Calculated properties

[r²SCAN] Ca3Pb (Pm-3m): reflectance (450 nm) = 55 %, reflectance (550 nm) = 58 %, reflectance (633 nm) = 54 %, reflectance (650 nm) = 53 %
[PET-OMAD-S (machine-learned potential)] Cd2Zn3S2Se3 (R3m), +2% biaxial strain in the (11-20) plane: lowest optical phonon at the zone centre (negative if imaginary) = 31.35 cm⁻¹
[r²SCAN] KNd(SO4)2 (P21/c): volume = 13.7 Å³/atom [experiment: volume = 13.61 Å³/atom (diffraction)]
[r²SCAN] Na4NpO5 (I4/m): magnetic moment = 0.00 μB/atom
[r2SCAN+rVV10] MgCrF6 (P312), neutral chromium interstitial, 24-atom cell: net spin moment of the cell = 12 μB, largest spin moment on one atom = 2.571 μB
[r2SCAN+rVV10] Fd-3m Ge(110) on P3121 BaZnO2(10-12), fit 2: work of separation = 1.59 J/m², shortest distance across = 1.82 Å, interface dipole = 2.15 eV
[r2SCAN+rVV10] film of rhombohedral Bi2Te3(0001) on trigonal Cs2PtC2(10-10): work of separation = 0.36 J/m², shortest distance across = 3.81 Å
[r2SCAN+U] CaMnTi2O6 (P42mc), at 300 K: frequency below which heat is carried (50%) = 76 cm-1, frequency below which heat is carried (90%) = 273 cm-1